Computed values

Crystal & Symmetry & Theory & Result & measured \\
\hline
sodium cerium actinium sulfide Na$_{4}$CeAc$_{3}$S$_{8}$ & R$\bar{3}$m, #166 & r2SCAN+rVV10 & E$_{hull}$ 10 meV/atom; energy of cohesion 4.90 eV/atom; mass density 4.61 g/cc; E$_{form}$ (SOC) -2.090 eV/atom & - \\
Au$_{2}$Bi intermetallic & Fd$\bar{3}$m, #227 & r²SCAN & bare conduction-electron plasma energy E$_{p}$ 4.45 eV; position of the lowest plasmon resonance 11.48 eV; solar absorptivity of the opaque material 42 %; visible light transmittance of a 10 nm film 18 %; mean imaginary part of the interband dielectric function from 800 to 2500 nm 29 & - \\
NbNi$_{4}$Pd intermetallic & F$\bar{4}$3m, #216 & r²SCAN & zz component of the Nb electric-field-gradient tensor in its principal axis system 0.00 ×10²¹ V/m²; zz component of the Ni electric-field-gradient tensor in its principal axis system -0.90 ×10²¹ V/m²; nickel electric field gradient (EFG) asymmetry parameter 0.00; magnitude of the Ni quadrupole coupling constant 3.52 MHz; Ni NQR frequency ν$_{NQR}$ (highest line) 1.76 MHz; zz component of the Pd electric-field-gradient tensor in its principal axis system 0.00 ×10²¹ V/m² & - \\
inverse spinel MgFe$_{2}$O$_{4}$ & Imma, #74 & rigid-ion Morse (force field) & Voigt–Reuss–Hill shear modulus 63.18 GPa; E$_{Hill}$ 170.9 GPa; Voigt-Reuss-Hill Poisson ratio ν$_{VRH}$ 0.352; polycrystalline longitudinal sound velocity 7.661 km/s; polycrystalline transverse sound velocity 3.657 km/s; Θ$_{D}$ (elastic) 567.6 K & MgFe2O4 (alloy, Fd-3m): shear modulus 80.1 GPa (ultrasonics at 300 MPa) \\